compound & space group & case & expt. & method & computed band gap [eV] \\
\hline
BeGa$_{2}$Se$_{4}$ & I$\bar{4}$2m, No. 121 & - & - & G0W0 with spin-orbit coupling & 2.68 \\
Cs$_{5}$CuO$_{2}$S & P4/mmm, No. 123 & - & - & r2SCAN+rVV10 & 1.00 \\
Tl$_{4}$SnTe$_{3}$ & I4/mcm, No. 140 & - & - & HSE06 & 0.23 \\
ScB$_{2}$CO$_{6}$ & P1, No. 1 & - & - & HSE06 & 4.76 \\
lithium chloride & P6$_{3}$/mmc, No. 194 & - & LiCl (NaCl structure, Fm-3m): band gap 9.4 eV & HSE06 & 7.74 \\
SnSSe & - & two-dimensional crystal & - & HSE06 & 1.70 \\
Ba$_{13}$Ni$_{2}$In$_{4}$ & Immm, No. 71 & - & - & r2SCAN & 0.00 \\
Ca(OH)F & P2$_{1}$/m, No. 11 & - & - & HSE06 & 6.63 \\
calcium fluoride & Fm$\bar{3}$m, No. 225 & - & band gap 12.0 eV (approximate value) & HSE06 & 9.48 \\
BiBO3 & R3m & - & - & HSE06 & 4.44 \\
CsHSe & P4/nmm, No. 129 & - & - & r2SCAN & 2.70 \\
aluminum tantalate & C2/m, No. 12 & - & - & HSE06 & 5.75 \\
InGaN$_{2}$ & P$\bar{4}$m2, No. 115 & - & In0.5Ga0.5N (alloy, wurtzite, P63mc): band gap 1.75 eV (film, 295 K, optical absorption) & B3LYP & 1.70 \\
ZnHfS3 & Cmc21 & - & - & HSE06 & 2.10 \\
PdTe & P63/mmc & on the lattice of ScTe & unstrained PdTe (P63/mmc): band gap 0 eV (a metal, no gap) & PBEsol & 0.00 \\
Sr$_{2}$SnSe$_{4}$ & Ama2, No. 40 & - & - & r2SCAN+rVV10 & 1.94 \\